First-principles data

CuGa3As2Te2 in No. 115
functional: DFT (r2SCAN)
volume: 24.9 Å³ per atom

InGaPSb in No. 25
functional: r²SCAN+D4
volume: 26.8 Å³ per atom

ZnRh2In in Fm-3m
functional: r²SCAN+SOC
volume: 14.9 Å³ per atom

Tl2Ra2Ca2Cu3O10 in No. 44
functional: r²SCAN+U
volume: 14.7 Å³ per atom

LaMg3Zn in No. 11
functional: DFT (r2SCAN)
volume: 24.7 Å³ per atom

NbCoRhCu in No. 216
functional: DFT (r2SCAN)
volume: 13.5 Å³ per atom

NaLiSO4 in I-4
functional: DFT (r2SCAN)
volume: 13.5 Å³ per atom
experiment: NaLiSO4 (P31c): volume = 11.83 Å³/atom (296 K, diffraction)

YCrF7 in P21/c
functional: r²SCAN+U
volume: 13.3 Å³ per atom